Formula; Symmetry; Case; Theory; Remark; Result; observed
amorphous La₂O₃-HfO₂-PbO (molar ratio 33.3:53.3:13.3); -; -; r²SCAN+rVV10; a learned potential made the glass; "average BEC of Hf 4.83 e; average BEC of La 4.19 e; average BEC of O -2.62 e; average BEC of Pb 2.90 e"; -
NaO₃Sb; Fd3̄m; -; DFT-r2SCAN; -; "per-axis rms displacement of Na atoms from equilibrium at 298 K 0.131 Å; per-axis rms displacement of Sb atoms from equilibrium at 298 K 0.054 Å; per-axis rms displacement of O atoms from equilibrium at 298 K 0.084 Å"; -
Al₂BiInP₂; Cm; -; DFT-PBEsol; -; computed lowest direct band-gap energy E_dir 0.445 eV; -
lanthanum copper sulfide (La₂CuS₄); P2₁/c; -; r²SCAN+rVV10; -; "mass per unit volume 5.09 g/cc; energy above the lowest-energy combination of other phases 1 meV per atom; E_coh 5.46 eV/atom"; -
niobium manganese boride (NbMnB₂); Pnma; -; DFT-r2SCAN; -; "Nb 4d partial density of states at the Fermi level per eV per Nb atom 0.46; Mn 3d partial density of states at the Fermi level per eV per Mn atom 0.73; B 2p partial density of states at the Fermi level per eV per B atom 0.082"; -
calcium chromium fluoride (CaCrF₅); Immm; -; r²SCAN+U shifted to the HSE06 gap; -; "refractive index n along [100] at λ = 589 nm 1.46; refractive index at 589 nm for light polarized along b 1.45; n (E ∥ c, λ = 589 nm) 1.49"; -
MgPd5Ag2; I4/mmm; -; DFT-r2SCAN; -; "absorption cross section per unit volume of a small sphere in water from 400 to 700 nm 20 μm²/μm³; absorption cross section per unit volume of a small sphere in water from 700 to 1350 nm 4.3 μm²/μm³"; -
Ti-Nb-V compound Ti₂NbV; F4̄3m; -; DFT-r2SCAN; -; "real part of the dielectric function at 633 nm 2.5; Im(ε) at 633 nm 17"; -
Sc-Pt-Ga compound ScPtGa₅; P4/mmm; -; DFT-r2SCAN; -; "stiffness matrix element C11 172 GPa; stiffness matrix element C12 42.6 GPa; stiffness matrix element C13 76.6 GPa; stiffness matrix element C33 165 GPa; stiffness matrix element C44 29.5 GPa; stiffness matrix element C66 28.5 GPa"; -
ErVO4; I41/amd; -; DFT-r2SCAN; -; "elastic stiffness c33 336 GPa; elastic stiffness c44 51.3 GPa; elastic stiffness c66 21.0 GPa"; C33 = 313 GPa (Brillouin scattering), C44 = 50.1 GPa (Brillouin scattering), C66 = 17.7 GPa (Brillouin scattering)
O1-NiO₂; P3̄m1; -; HSE06+D3(BJ); -; "computed max. energy gap near EF 2.439 eV; computed HOMO-LUMO gap 2.439 eV"; -
I4/mcm Ta2Si(101) on C2/m NbSb2(001), fit 2; -; -; r²SCAN+rVV10; -; "work of separation W_sep 3.44 J/m2; shortest distance across the interface 2.51 Å; interfacial contact potential 0.349 eV"; -
sodium iron platinum oxide (Na₄FePtO₆); C2; T/K = 300; r²SCAN+U; -; "frequency ω at which the normalized cumulative κL of 100 nm grains reaches 50% 87 cm-1; frequency ω at which the normalized cumulative κL of 100 nm grains reaches 90% 226 cm-1"; -
CuAlSe₂ (103) covered by Au (111); -; -; r²SCAN+rVV10; -; "shortest distance across the interface 2.47 Å; potential step due to the interface dipole -0.29 eV"; -
silver manganese oxide (AgMnO₂); C2/m; T/K = 300; r²SCAN+U; -; "median phonon MFP for thermal transport 52 nm; median group speed of heat-conducting phonon modes 3.8 km s⁻¹; median phonon scattering time for heat-carrying modes 14 ps"; -
nickel aluminum germanide (Ni₅AlGe₃); P6₃/mcm; (112̄2) surface plane, nonmagnetic calculation; DFT-r2SCAN; -; vacuum work function 4.69 eV; -